Calculated properties

yttrium oxyfluoride (YOF) (space group Pnma, no. 62) | r2SCAN | equilibrium volume at 300 K 13.88 A^3/atom | crystal density (300 K) 4.94 g/cc | static bulk modulus B_0 130 GPa | 0 K bulk modulus 127 GPa; vs observed: YOF (R-3m): volume = 13.10 Å³/atom (diffraction); YOF (phase not stated): density = 5.18 g/cm³